## LiTe2Y (No. 164)
HSE results
calculated direct gap Eg^dir: 2.52 eV

## FeNaO2 (No. 152), transition: Néel
r2SCAN linear response, Monte Carlo results
Néel temperature from linear-response theory: 1058 K
experiment: FeNaO2 (β, Pna21): Néel temperature = 723 K (weak ferromagnetism sets in at same temperature)

## LiI (P63mc)
PET-OMAD-S (machine-learned potential) results
average volume per atom: 31.8 Å^3/atom
experiment: LiI (Fm-3m): volume = 27.00 Å³/atom (diffraction)

## AgP2S6V (No. 13)
r2SCAN+rVV10 results
mass density: 3.35 g/cm³
E_compound − E_competing phases: -18 meV per atom
atomization energy per atom: 3.90 eV per atom